DFT results

With r2SCAN meta-GGA, we obtain for trigonal CsRb3Na8 (P3m1) a volume of 54.7 A^3/atom.

With r²SCAN+D3(BJ), we obtain for NbPt3S8 (P-3m1) a volume of 19.0 A^3/atom.

With r2SCAN meta-GGA, we obtain for triclinic Ta4Rh5Ir (P-1) a volume of 15.3 A^3/atom.

Calculations on rhombohedral Sr4N2HI (R-3m) with r2SCAN meta-GGA yield a volume of 23.4 A^3/atom.

With HSE06 hybrid DFT, we obtain for orthorhombic TiPt3Ag2 (Cmmm) a volume of 15.8 A^3/atom.

With r2SCAN meta-GGA, we obtain for CaRh2O4 (P4122) a volume of 12.2 A^3/atom. As measured, CaRh2O4 (Pnma) has a volume of 10.48 Å³/atom (diffraction).

Calculations on orthorhombic MgZnAl14 (Amm2) with r2SCAN meta-GGA yield a volume of 16.2 A^3/atom.

With PET-OMat-S (machine-learned potential), we obtain for orthorhombic HfMoGe (Pnma) a volume of 17.3 A^3/atom.

Calculations on monoclinic RbK2NaCl4 (P2/m) with PET-MAD-S 1.6 (machine-learned potential) yield a volume of 30.1 A^3/atom.

Calculations on rhombohedral MoFeIrSi (R3m) with r2SCAN meta-GGA yield a volume of 13.2 A^3/atom.

With r2SCAN meta-GGA, we obtain for MgCo2In (P4/mmm) a volume of 14.0 A^3/atom.

With MACE-MPA-0 (machine-learned potential), we obtain for rhombohedral Mg4Zn3O7 (R-3m) (at p = 2 GPa) a volume of 9.8 A^3/atom.

With r²SCAN+rVV10, we obtain for trigonal SrInGeH (P3m1) a volume of 21.5 A^3/atom.

With SevenNet-0 (machine-learned potential), we obtain for NiPtF6 (R-3) a volume of 12.9 A^3/atom. In experiments on NiPtF6 (R-3), the volume is 12.00 Å³/atom (diffraction).

With DFT (PBEsol), we obtain for Ti3W2Rh (I4/mmm) (I4/mmm order with 67% unlike pairs) a volume of 15.0 A^3/atom.

Calculations on rhombohedral Sr2NiSi (R3m) with DFT (PBEsol) yield a volume of 29.4 A^3/atom.